{"compound": "LiZn2ScSe4", "space_group": "I-42m", "system": "at 1 GPa", "method": "r2SCAN meta-GGA", "minimum optical phonon frequency ω_min at the Γ point (imaginary modes negative) [cm-1]": 68.47, "⟨ε_∞⟩": 5.703, "static refractive index n(0) averaged over directions": 2.388, "Δn (n_e − n_o)": 0.064}
{"compound": "MgZnTh2N4", "space_group": "Pmm2, orthorhombic", "method": "rev-vdW-DF2", "remark": "doubtful: it includes the strain energy of another functional's geometry", "formation energy [eV atom⁻¹]": -1.20}
{"compound": "Sr3SnAs4", "space_group": "Pnma, orthorhombic", "system": "Sr-site vacancy, 8d site (0.05, 0.55, 0.31), growth conditions most favorable to the defect", "method": "r²SCAN+rVV10 with HSE06 band edges", "remark": "further charges may be stable", "defect formation energy at the valence band maximum (q = -2) [eV]": 2.10}
{"compound": "Mn3P", "space_group": "I-4, tetragonal", "system": "uniaxially strained by -1.6% along [001]", "observed": "unstrained Mn3P (I-4): a = 9.181, c = 4.568 Å (Guinier X-ray powder diffraction), density = 6.753 g/cm³ (X-ray)", "method": "DFT (PBEsol)", "a-axis length [angstrom]": 8.821, "lattice parameter c [angstrom]": 4.296, "crystal density [g cm⁻³]": 7.779, "average nearest-neighbor distance [angstrom]": 2.219, "distance from manganese to the closest atom in its first coordination shell [angstrom]": 2.196, "distance from manganese to the furthest atom in its first coordination sphere [angstrom]": 2.776}
{"compound": "Mn2FeAlC", "space_group": "P4/mmm, tetragonal", "method": "r2SCAN meta-GGA", "electric field gradient (EFG) V_zz at aluminum nuclei [×10²¹ V/m²]": -0.44, "quadrupole asymmetry parameter for aluminum": 0.02, "Al quadrupolar coupling constant C_Q (absolute value) [MHz]": 1.56, "highest zero-field quadrupole resonance frequency of the Al nuclei [MHz]": 0.469, "electric field gradient (EFG) V_zz at carbon nuclei [×10²¹ V/m²]": 0.61, "quadrupole asymmetry parameter for carbon": 0.85}
{"compound": "YCuTe2", "space_group": "P3m1", "method": "r²SCAN+rVV10", "electron band mass [m0]": 0.55}
{"compound": "Hf2TiN", "space_group": "Immm, orthorhombic", "method": "r2SCAN meta-GGA", "atomic volume [Å^3/atom]": 16.2}
{"compound": "K4Na14Ba9O18", "space_group": "P4mm", "method": "r²SCAN+rVV10", "net magnetization [μ_B/atom]": 0.00}
{"compound": "Cu3AgP8", "space_group": "P1", "method": "r2SCAN meta-GGA", "modulus of elasticity in shear [GPa]": 36.6, "elastic modulus [GPa]": 93.9}
{"compound": "CuNi6O12", "space_group": "C2/m, monoclinic", "method": "r2SCAN meta-GGA", "atomic volume [Å^3/atom]": 10.0}
{"compound": "hexagonal ZrB2 (0001)/GaSe (0001) [P63/mmc] stack", "method": "r²SCAN+rVV10 with HSE06 band edges", "remark": "this method failed a lab check: a barrier's change between two metals on one substrate", "barrier height Φ_Bn [eV]": 1.00, "barrier height Φ_Bp [eV]": 0.793}
{"compound": "LaMo3(BO3)4", "space_group": "R32, rhombohedral", "method": "HSE06 hybrid DFT", "calculated energy gap [eV]": 3.97}
{"compound": "a-ZnO-In2O3-ZrO2 (molar ratio 46.2:18.3:35.5)", "method": "r²SCAN+rVV10", "remark": "a learned potential made the glass", "phonon heat capacity C_v(500 K) in the harmonic approximation [J/(g K)]": 0.500, "phonon heat capacity C_v(600 K) in the harmonic approximation [J/(g K)]": 0.513}
{"compound": "CaYCuTe2Se", "space_group": "Cmcm, orthorhombic", "system": "CB electrons", "method": "HSE06 + SOC", "maximum PF/τ at 300 K [×10¹⁰ W/(m K² s)]": 3.5, "maximum PF/τ at 600 K [×10¹⁰ W/(m K² s)]": 9.8, "maximum PF/τ at 900 K [×10¹⁰ W/(m K² s)]": 18}
{"compound": "1L-Mo0.5W0.5S2/1L-ZrSe2", "method": "HSE06 with r²SCAN's spin-orbit shift", "calculated band gap of ZrSe2 [eV]": 1.08, "calculated band gap of Mo0.5W0.5S2 [eV]": 2.05}
{"compound": "spodumene (LiAlSi2O6)", "system": "substitutional Ni on the Li site", "method": "r²SCAN with HSE06 band edges", "remark": "further charges may be stable", "300 K emission peak width (FWHM) for capture of a VBM hole by the 0 charge state [eV]": 0.75}
{"compound": "Bi8NiSi7O28", "space_group": "P1, triclinic", "method": "r2SCAN meta-GGA", "largest local moment [Bohr magnetons]": 1.74, "saturation magnetic polarisation J_s [T]": 0.04}
{"compound": "Gd5O4(SeO3)2Br3", "space_group": "C2/m, monoclinic", "system": "temp. 300 K", "method": "r2SCAN meta-GGA", "median phonon MFP for thermal transport [nm]": 3.0, "median heat-carrier speed [km s⁻¹]": 2.0, "τ_median of heat-conducting phonons [ps]": 1.7}
{"compound": "KZnPO4", "space_group": "Pna21", "system": "holes", "method": "r²SCAN + SOC", "remark": "The holes are so heavy that they may hop rather than move in bands, which the calculation assumes", "maximum PF/τ at 300 K [×10¹⁰ W/(m K² s)]": 7.5, "maximum PF/τ at 600 K [×10¹⁰ W/(m K² s)]": 7.6, "maximum PF/τ at 900 K [×10¹⁰ W/(m K² s)]": 6.9}
{"compound": "Tm2Cu2In", "space_group": "P4/mbm", "method": "r2SCAN meta-GGA", "unscreened plasma energy ħω_pl [eV]": 4.1, "root-mean-square Fermi velocity [×10⁶ m/s]": 0.40, "density of states at the Fermi level for both spins [per eV per atom]": 0.82, "λ_ep": 0.56, "electron–phonon transport coupling constant λ_tr": 0.62, "phonon energy at which the cumulative transport electron-phonon coupling reaches half its total [meV]": 11}
{"compound": "Ti2NbIr", "space_group": "Ama2", "method": "r2SCAN meta-GGA", "average QTAIM charge of Ti [e]": 1.11, "average QTAIM charge of Nb [e]": 0.43, "average QTAIM charge of Ir [e]": -2.65}
{"compound": "TiNb2N3", "space_group": "P-6m2", "system": "H substituting for N (site 2 of 3), 16.7% H", "method": "r2SCAN meta-GGA", "a-axis length [angstrom]": 2.981, "lattice parameter c [angstrom]": 15.93, "mean dopant–neighbour distance over the 6 closest atoms [angstrom]": 2.125, "atomic volume change ΔΩ/Ω_0 [%]": -0.806}
{"compound": "InGa2N3", "space_group": "Cc", "method": "r²SCAN + SOC", "remark": "The undoped crystal's own electrons and holes change the coefficient by 10 μV/K or more up to 10¹⁸ per cm³ at 900 K, and the second set's often at heavier doping and lower temperature too. Those values hang on the gap, and on giving electrons and holes the same relaxation time. r2SCAN usually makes a gap too narrow. HSE06 gives these bands a gap of 1.92 eV", "intrinsic charge-carrier density (n_i, 900 K) [per cm³]": 3.4e+16}
{"compound": "Pt7Ni5", "space_group": "Pmm2", "system": "-1% biaxial strain in the (010) plane", "method": "HSE12", "net magnetization [μ_B/atom]": 0.63}